DFT results

Experimentally, AgGaSe2 (chalcopyrite, I-42d) at ambient pressure has a band gap of 1.8 eV (298 K).
Q: What does WC give for chalcopyrite AgGaSe2 (at p = 2 GPa)?
A: The theoretical Eg is 0.36 eV.

Q: What does DFT-r2SCAN give for ordered Mg0.25Cd0.25Zn0.5S [R3m, rhombohedral] (-0.75% isotropic strain within the (0001) plane)?
A: The theoretical Eg is 2.16 eV.

Experiment gives unstrained Pb0.8Sn0.2S (alloy, Pnma) a band gap of 1.22 eV (295 K, diffuse reflectance).
Q: What does GW (G₀W₀@r²SCAN) give for Pb4SnS5 [R-3m, rhombohedral] ([11-20]–[1-100] shear strain: +4.5%) (remark: doubtful: the gap is so narrow that the bands may be crossed or inverted)?
A: The theoretical Eg is 0.14 eV.

Q: What does TPSSh give for Ga2AlPSb2 [P3m1, trigonal]?
A: The theoretical Eg is 0.81 eV.